Calculated properties

Task: estimate the PBE0@PBE result for NaTlO2 (R-3m).
Answer: calculated band gap 2.45 eV

Task: estimate the DFT (r2SCAN) result for RbHg3 (P63/mmc) (spin-paired calculation).
Answer: calculated band gap 0.00 eV

Q: What does HSEsol give for 1T-TiSe2 (P-3m1)?
A: The calculated band gap is 0.00 eV.
Measurements on it find a band gap of 0.07 eV.

Task: estimate the DFT (PBEsol) result for LaYSn6 (Fm-3m).
Answer: calculated band gap 0.00 eV

Task: estimate the hybrid DFT (HSE06) result for γ-InSe (R3m).
Answer: calculated band gap 1.15 eV
As measured, InSe (R3m) has a band gap of 1.35 eV (at an unstated temperature, from exciton peaks in transmission).

Task: estimate the PBE0 result for c-BP (+2.4% biaxial strain parallel to (001), zero out-of-plane strain).
Answer: calculated band gap 2.37 eV
When unstrained BP (F-43m) is measured, the band gap is 2.1 eV (indirect).

Q: What does DFT (r2SCAN) give for CaAu2Al (P63/mmc)?
A: The calculated band gap is 0.00 eV.

Q: What does GW (G₀W₀@r2SCAN) give for Ba2CdTeO6 (Fm-3m)?
A: The calculated band gap is 3.35 eV.
Experiment gives Ba2CdTeO6 (I4/m) a band gap of 3.3 eV (powder, diffuse reflectance).

Task: estimate the DD-r2SCANH with spin-orbit coupling result for CeMgF6 (Fm-3m).
Answer: calculated band gap 9.58 eV

Q: What does PBE+D3 give for a (001)-oriented film of MgAg2 (approximately 10 Å in thickness, {0001}-oriented with respect to the parent hexagonal axes)?
A: The calculated band gap is 0.00 eV.

Q: What does DFT (PBE) give for AlB2N2P (P3m1) (remark: doubtful: the gap is so narrow that the bands may be crossed or inverted)?
A: The calculated band gap is 0.05 eV.

Q: What does r2SCAN+SOC give for In2NAs (R3m)?
A: The calculated band gap is 0.00 eV.

Task: estimate the optB86b-vdW result for K2PtTe2 (Immm).
Answer: calculated band gap 0.73 eV

Task: estimate the DFT (PBE) result for PbZnTe2 (R3m).
Answer: calculated band gap 0.79 eV

Q: What does DFT (PBEsol) give for marcasite-type FeP2?
A: The calculated band gap is 0.39 eV.
In experiments on it, the band gap is 0.37 eV.

Q: What does HSE06@PBE give for NaYZr2O6 (Fm-3m)?
A: The calculated band gap is 4.34 eV.